| Formula | Space group | Case | experiment | Method | Remark | ab-plane electron-phonon resistivity at 300 K [micro-ohm cm] | Phonon resistivity ρ<sub>ph</sub> parallel to c at T = 300 K [micro-ohm cm] | Total EPC strength λ | Electron mean free path at 300 K [nm] |
|---|---|---|---|---|---|---|---|---|---|
| Ni<sub>2</sub>Ga<sub>3</sub> | P-3m1 | -1% (0001) biaxial strain | - | PBEsol | - | 5.934 | 8.613 | 0.170 | 20.43 |
| rock-salt yttrium monosulfide | - | +0.8% (001) biaxial strain | - | r2SCAN | - | 29.97 | 26.95 | 0.811 | 3.594 |
| Mo<sub>2</sub>AsB | P-6m2 | lattice fixed to that of Mo<sub>2</sub>AsP | - | r2SCAN | - | 40.84 | 57.37 | 0.534 | 3.753 |
| Al<sub>2</sub>Cu | P-3m1 | - | Al2Cu (I4/mcm): resistivity 6.5 μΩ cm (295 K) | r2SCAN | - | 4.066 | 7.619 | 0.264 | 22.62 |
| TaVWC<sub>2</sub> | R3m | lattice fixed to that of HfVWC<sub>2</sub> | - | PBEsol | - | 55.59 | 36.62 | 1.288 | 1.916 |
| 4H-silver | - | - | Ag (Fm-3m): resistivity 1.6 μΩ cm (300 K), electron–phonon coupling constant 0.13 (recommended thermodynamic lambda) | PBEsol | - | 1.828 | 1.790 | 0.130 | 48.30 |
| 1T-palladium ditelluride | - | - | resistivity 24 μΩ cm (hexagonal layered P-3m1, single crystal, in the basal plane, 300 K, four-probe electrical resistivity), resistivity 60 μΩ cm (CdI2 type, ceramic, 300 K, electrical resistivity), electron–phonon coupling constant 0.572 (by McMillan's formula, McMillan equation) | PBEsol | - | 16.76 | 20.56 | 0.534 | 8.122 |
| CaRh<sub>2</sub>P<sub>2</sub> | I4/mmm | - | - | PBEsol | - | 86.95 | 31.97 | 0.508 | 5.329 |
| AgAl | P3m1 | - | - | r2SCAN | - | 8.608 | 9.498 | 0.382 | 16.28 |
| ScAuGe | P63mc | at 10 GPa | ScAuGe (P63mc) at ambient pressure: resistivity 60 μΩ cm (polycrystal, 300 K) | PBEsol | doubtful | 36.90 | 107.5 | 0.358 | 45.30 |
| Al<sub>3</sub>N<sub>2</sub>P | P3m1 | lattice fixed to that of Ga<sub>3</sub>N<sub>2</sub>P | - | PBEsol | doubtful | 44.79 | 58.69 | 0.248 | 16.58 |
| D022 niobium trialuminide | - | - | - | PBEsol | doubtful | 22.30 | 19.33 | 0.066 | 43.73 |